{"compound": "BaIn2Te4", "space_group": "Cccm", "method": "DFT (r2SCAN)", "remark": "without LO-TO splitting", "highest optical phonon frequency at Γ [cm-1]": 193}
{"compound": "GaAl2N3", "space_group": "Cc", "system": "N vacancy, site 4a at 0.37 0.41 0.12", "method": "r2SCAN with HSE06 band edges", "ZPL energy for hole capture by the 0 charge state [eV]": 3.60, "reorganisation energy λ for hole capture by a centre of charge 0 [eV]": 0.72, "mean phonon energy ħω for hole capture at q = 0 [meV]": 62, "S (Huang–Rhys, lower bound) for h⁺ capture at q = 0": 11.6, "classical nonradiative hole-trapping barrier (defect charge 0 before capture) [eV]": 2.87, "peak photon energy emitted if hole capture by the 0 charge state is radiative [eV]": 2.88}
{"compound": "largely disordered Be3Ta/a-HfO2 interface, with 2 O/nm² at the interface", "method": "r2SCAN with HSE06 band edges", "remark": "a learned potential made the glass; doubtful", "Schottky barrier height for holes [eV]": 4.269}
{"compound": "monoclinic CuFe3(PO4)4", "space_group": "Pm", "method": "r2SCAN+U", "average volume per atom [Å³/atom]": 11.7}
{"compound": "orthorhombic K2NiAs2", "space_group": "Cmcm", "method": "r2SCAN+rVV10", "average volume per atom [Å³/atom]": 25.6, "observed": "volume = 26.32 Å³/atom (diffraction)"}
{"compound": "C15 CaPd2", "space_group": "Fd-3m", "method": "DFT (r2SCAN)", "modulus of elasticity in shear [GPa]": 39.6, "Young's modulus E [GPa]": 106, "lateral contraction ratio ν": 0.33, "density [g cm⁻³]": 7.45, "bulk modulus −V(∂P/∂V) [GPa]": 105, "universal anisotropic index": 0.33}
{"compound": "tetragonal Mg6CrVO8", "space_group": "P4/mmm", "method": "hybrid DFT (HSE06)", "calculated energy band gap [eV]": 1.21}
{"compound": "orthorhombic BaLa2S4", "space_group": "Pnma", "method": "r2SCAN+rVV10", "highest phonon frequency ω_max [cm-1]": 311, "highest longitudinal-optic mode frequency at the Brillouin zone centre [cm-1]": 311, "phonon band center [cm-1]": 161, "T_D derived from the average phonon frequency [K]": 309, "width of the largest phonon bandgap [cm-1]": 9, "E_ZPE [meV per atom]": 29.9}
{"compound": "tetragonal ordered CaPd2Ga0.5Al1.5", "space_group": "P-4m2", "method": "DFT (r2SCAN)", "size of the Ga NMR quadrupolar coupling C_Q [MHz]": 6.77, "highest ν_NQR(Ga) [MHz]": 3.38}
{"compound": "rhombohedral BaPt2Au", "space_group": "R-3m", "method": "DFT (r2SCAN)", "interband part of Im ε(ω) at a photon energy of 3 eV": 6.8, "interband part of Im ε(ω) at a photon energy of 5 eV": 5.0}
{"compound": "monoclinic C2H4N8O2Rb2", "space_group": "P21/c", "method": "r2SCAN+rVV10", "effective hole mass parallel to a [m_0]": 1.7}
{"compound": "rock-salt NdN", "method": "HSEsol", "remark": "4f levels left out", "calculated direct gap E_g^dir [eV]": 0.55}
{"compound": "monoclinic BaCa2GeBr8", "space_group": "P2/m", "method": "r2SCAN with spin–orbit coupling", "valence-band spin-splitting energy [meV]": 0.00, "linear spin-splitting coefficient for holes [eV Å]": 0.00, "spin splitting Δ_CB [meV]": 0.00, "SOC-induced spin-splitting parameter α (conduction band) [eV Å]": 0.00}
{"compound": "monoclinic Sc5SiTe5", "space_group": "C2/m", "method": "r2SCAN+rVV10", "perceptual lightness L*": 69, "a* value": -1, "CIELAB b*": -1, "CIELAB chroma C*": 2}
{"compound": "Cd2Si2AsP3", "space_group": "C2", "method": "DFT (r2SCAN)", "C46 [GPa]": 1.1}
{"compound": "monoclinic (NH4)2C8O4F4", "space_group": "C2/m", "method": "r2SCAN+rVV10 shifted to the HSE06 gap", "absorption threshold for vertical transitions at α = 1 μm⁻¹ [eV]": 4.47, "calculated offset of the absorption onset above the band gap [eV]": 0.19, "absorption threshold for vertical transitions at α = 10 μm⁻¹ [eV]": 4.49, "α at 589 nm (direct transitions only) [per μm]": 0.00, "maximum theoretical PV efficiency for a 0.5-micrometer-thick absorber (direct absorption only) [%]": 0.0}